Compound & Space group & Theory & Result & measured \\
\hline
AlPt$_2$Ta & P4/mmm, no. 123 & MACE-MPA-0 (machine-learned potential) & formation energy -0.81 eV/atom & - \\
CdBa$_2$Se$_3$ & Pnma, no. 62 & r2SCAN & volume 31.7 Å³/atom & volume = 30.79 Å³/atom (diffraction) \\
C15 Au$_2$Na & - & r2SCAN & formation energy -0.39 eV/atom & - \\
PdSnF8 & Imm2 & r2SCAN+rVV10 & energy to give off F2 1.87 eV per molecule; mass that the first step gives off as F2 5.0 % & - \\